First-principles data

C8H13NO3S [P21, #4] was studied in r²SCAN+rVV10, where its hole mass parallel to the c-axis equals 2.2 m0 and its effective mass of holes in the b direction equals 7.2 m0. Within r²SCAN+U+rVV10, Co2Tl3KCl8 [P-3m1, #164] is found to have a nearest-neighbour Co–Cl distance of 2.25 Å, a nearest-neighbour Tl–Cl distance of 2.83 Å and a nearest-neighbour K–Cl distance of 2.92 Å. Within r²SCAN+rVV10, PaErSr2S6 [P21/c, #14] is found to have an effective mass of holes at 4° to the ab-plane normal of 1.3 m0, an effective hole mass along a direction 4° from the a axis of 5.9 m0 and an effective mass of holes in the b direction of 6.5 m0. C18H15IO [P21, #4] was studied in r²SCAN+rVV10, where its nearest-neighbour C–H distance equals 1.08 Å, its shortest C–C distance equals 1.21 Å, its nearest-neighbour C–O distance equals 1.43 Å and its nearest-neighbour C–I distance equals 2.15 Å. zinc blende GeSi was studied in r²SCAN + spin-orbit coupling, where its split-off energy Δ_so equals 0.18 eV, its SOC-induced valence-band spin splitting equals 0.00 meV and its spin splitting Δ_CB equals 0.00 meV. Within r2SCAN, Zn3Zr2Si [Pmm2, #25] is found to have a formation energy per atom of -0.47 eV atom⁻¹. Within HSE06, Ni2RuCdC [P4/mmm, #123] (ε_[100] = +4.5%, uniaxial) is found to have a theoretical bandgap of 0.00 eV. NiFeYP2 [I-4m2, #119] was studied in r2SCAN, where its magnitude of the Ni quadrupole coupling constant equals 2.63 MHz, its highest ν_NQR(Ni) equals 1.32 MHz, its V_zz at the P nucleus equals 5.86 ×10²¹ V/m² and its η_Q(P) equals 0.30. InZr2Te4 [P2/m, #10] was studied in SG4, where its average DOS within approximately ±0.2 eV of the Fermi level equals 0.463 states/eV per atom. Within r²SCAN with HSE06 band edges, N on O's site in SrGa2O4 [P21/c] (site 4e at 0.45 0.14 0.47) is found to have a (0/-) acceptor level above the valence band of 2.98 eV and a (0/-) acceptor level below the conduction band of 1.54 eV. Within LDA, Mn4Ta2GeSi [P4/mmm, #123] (remark: doubtful: it includes the strain energy of another functional's geometry) is found to have a formation energy per atom of -0.28 eV atom⁻¹. Within r2SCAN, NbAlO4 [I-4m2, #119] ((001) in-plane biaxial strain of -1%) is found to have a lowest zone-centre optic mode frequency (negative when imaginary) of 187.4 1/cm, a mean κ_lat (T = 300 K) of 14.77 W/(m K), a 300 K lattice thermal conductivity (LTC) transverse to the c axis of 17.09 W/(m K), a κ_L along the c axis at 300 K of 10.12 W/(m K) and an isotropic average of the lattice thermal conductivity tensor at 300 K in the absence of isotopic disorder of 14.77 W/(m K). When unstrained NbAlO4 (C2/m) is measured, the thermal conductivity is 2 W/(m K) (polycrystal, 90.6% dense, 298 K, laser flash with DSC heat capacity).